Computed values

CsYSTe in R3m by rSCAN -> calculated direct band gap 2.275 eV
FrNdZnPo3 in Cmcm by r²SCAN+rVV10 -> cell volume per atom 39.9 Å³ per atom
Sc2SiO7C in P-1, valence-band holes by HSE06 + spin-orbit coupling (remark: The holes are so heavy that they may hop rather than move in bands, which the calculation assumes) -> thermopower at 600 K for a doping level of 1e+18 cm⁻³ 781 μV K⁻¹, thermopower at 600 K for a doping level of 1e+19 cm⁻³ 582 μV K⁻¹, thermopower at 600 K for a doping level of 1e+20 cm⁻³ 384 μV K⁻¹, thermopower at 600 K for a doping level of 1e+21 cm⁻³ 183 μV K⁻¹
In4P2AsSb in P3m1, -2% biaxial strain in the (0001) plane by r²SCANh+SOC -> calculated direct band gap 0.404 eV, strain energy 9.393 meV atom⁻¹, avg. in-plane stress (+ = tension) -2.704 GPa
SrTeF6 in Fm-3m, on the lattice of CaTeF6 by HSE06+BSE -> E_B of the lowest-lying direct exciton 1.597 eV, lowest dipole-allowed exciton energy 4.058 eV, index of refraction at 589 nm (excitons included) 1.611
Ti2Bi2O7 in Cc, (010) surface by r²SCAN -> surface energy 0.91 J m-2
Be2SnSiAs4 in I-4, electrons by r²SCAN + spin-orbit coupling (remark: The undoped crystal's own electrons and holes change the coefficient by 10 μV/K or more up to 10¹⁸ per cm³ at 900 K, and the second set's often at heavier doping and lower temperature too. Those values hang on the gap, and on giving electrons and holes the same relaxation time. r2SCAN usually makes a gap too narrow. HSE06 gives these bands a gap of 1.20 eV) -> thermopower at 600 K for a doping level of 1e+18 cm⁻³ -460 μV K⁻¹, thermopower at 600 K for a doping level of 1e+19 cm⁻³ -269 μV K⁻¹, thermopower at 600 K for a doping level of 1e+20 cm⁻³ -122 μV K⁻¹, thermopower at 600 K for a doping level of 1e+21 cm⁻³ -83 μV K⁻¹
Pnma Cr3C(010) on P63/m AcCl3(10-10) by r²SCAN+rVV10 (remark: this method failed a lab check: work of separation) -> work of separation W_sep 1.06 J m-2
Rh3Ni3S8 in R-3m, dilute limit of Pd doping by r²SCAN (remark: it replaces Ni) -> solution energy at the solubility limit 0.29 eV, misfit volume ΔV 2.5 Å³ per solute atom
Cu2O in Pn-3m, pair made of a zinc atom occupying a copper lattice site and a chlorine atom occupying an oxygen lattice site by HSE06 -> association energy (positive if bound) for (Cl(O)-Zn(Cu))^+ formed from Cl(O)^+ + Zn(Cu)^0 0.32 eV
OsScSrO6 in P312 by r²SCAN -> energy above the ground-state hull 47 meV atom⁻¹, E_coh 5.78 eV atom⁻¹, ρ_calc 5.42 g/cm3, formation energy per atom including spin-orbit coupling -2.339 eV atom⁻¹
CaHPO3·H2O in P21/c by r²SCAN and r²SCAN+rVV10 -> highest longitudinal-optic (LO) polar mode frequency 3494 1/cm
NiCoZrHf in Amm2 by r²SCAN -> bulk modulus B_0 148 GPa
Ag2Ni2La3Si4 in Immm by r²SCAN -> L* value 71, a* -2, b* 3, C*_ab 3
ZrCo4Zn in F-43m, (100) surface, ending in half a plane of Zn over 2 Co by r²SCAN -> magnetization integrated within the sphere around each topmost Co atom 1.80 Bohr magnetons, magnetization integrated within the sphere around each topmost Zr atom 0.43 Bohr magnetons
A15 Nb3Ge by r²SCAN -> cell volume per atom 17.0 Å³ per atom [experiment: volume 17.25 Å³/atom (diffraction)]
monoclinic ZnSiO3 pyroxene, zinc antisite on the silicon site, in the growth that favours it most by r²SCAN with HSE06 band edges (remark: further charges may be stable) -> defect formation energy at mid-gap 2.44 eV
LaBa2SbO6 in Fm-3m by r²SCAN -> DOS effective mass m_d* of the conduction band 1.0 m_e, conduction-band effective DOS at 300 K 2.7e+19 cm⁻³, energy separation to the next conduction band 0.00 eV, hole effective mass m_h* 2.5 m_e, density of states effective mass of holes 8.4 m_e, valence band effective density of states N_v at 300 K 6.1e+20 cm⁻³
Mn2Li6O7 in P-1 by r²SCAN+U -> DOS effective mass m_d* of the conduction band 9.0 m_e, conduction-band effective DOS at 300 K 6.8e+20 cm⁻³, gap to the next-higher conduction band in the same spin channel 0.12 eV, hole effective mass m_h* 5.1 m_e, density of states effective mass of holes 7.1 m_e, valence band effective density of states N_v at 300 K 4.8e+20 cm⁻³
Y3InO in Ama2 by r²SCAN+rVV10 -> Y–O nearest-neighbor distance 2.16 Å, Y–In nearest-neighbor distance 3.22 Å
Pb2ZrBaO6 in P4mm by SevenNet-l3i5 (machine-learned potential) (remark: doubtful: it relaxed to a cell whose proportions differ from the given one's by over 8%) -> lowest optical-branch frequency at the BZ center (negative for an imaginary mode) -77.14 1/cm
Al2RhRu in Fm-3m, (110) surface, 10.5 Å film by GGA-PBEsol (remark: doubtful) -> density of states within about 0.2 eV of the Fermi energy 0.483 states/eV per atom
RbZnSb in P63/mmc by HSE06 -> calculated energy band gap 1.12 eV
VAg2LiO4 in I-4 by r²SCAN -> highest phonon frequency ω_max 857 1/cm, zone-center wavenumber ν_LO of the highest longitudinal mode 857 1/cm, mean vibrational frequency 325 1/cm, Debye characteristic temperature from the first moment of the phonon spectrum 623 K, widest gap in the phonon density of states 260 1/cm, E_ZPE 60.4 meV atom⁻¹
In4SnS8 in R3m by HSE06 + spin-orbit coupling -> intrinsic a-axis thermopower at 900 K -585 μV K⁻¹, intrinsic c-axis thermopower at 900 K -540 μV K⁻¹
IrScY in Pnma by r²SCAN (remark: metallic, and in good metals electrons carry most of the heat) -> B/G 4.99, P-wave velocity V_P 3.82 km/s, shear sound velocity 1.52 km/s, mean acoustic wave velocity 1.72 km/s, Debye temp. 183 K, amorphous limit of the lattice thermal conductivity 0.49 W m⁻¹ K⁻¹
a-As40Te34Se26 by r²SCAN+rVV10 (remark: a learned potential made the glass) -> density d 4.99 g/cm3
CO2 in Pa-3 by r²SCAN+rVV10 -> total magnetic moment per atom 0.00 μB per atom
Hg2CuBS4 in I-4, +0.75% uniaxial strain along [100] by HSE06 -> calculated energy band gap 1.29 eV
K2Mn3V2O11C in P63/m by r²SCAN+U -> Weiss temperature -168 K [experiment: Curie-Weiss temperature -114 K (Curie-Weiss fit 200-300 K with temperature-independent term, B = 1 T, magnetic susceptibility)]
BaBi2Al2O7 in R32, -3% uniaxial strain along [0001], other dimensions held by r²SCAN-L -> strain energy 4.745 meV atom⁻¹, uniaxial stress (tension positive) -2.555 GPa
B2NP in P-4m2, +2% uniaxial strain along [001] by r²SCAN+D4 -> cell volume per atom 8.7 Å³ per atom